Measured properties

Ca3Al2Si3O12 (Ia-3d, Z = 8, diffraction) | lab-measured | unit cell volume 1662 Å³
KTb(MoO4)2 (orthorhombic layered, Pbcn, 48 atoms per cell, single crystal, 100 K, Pbcn setting, single-crystal XRD) | lab-measured | unit cell volume 735.9 Å³
Mn4Si7 (P-4c2, 44 atoms per cell, diffraction) | lab-measured | unit cell volume 534.8 Å³
BaMn2O3 (orthorhombic high-temperature phase, Immm, 12 atoms per cell, 300 K, Immm setting, neutron powder diffraction) | lab-measured | unit cell volume 171 Å³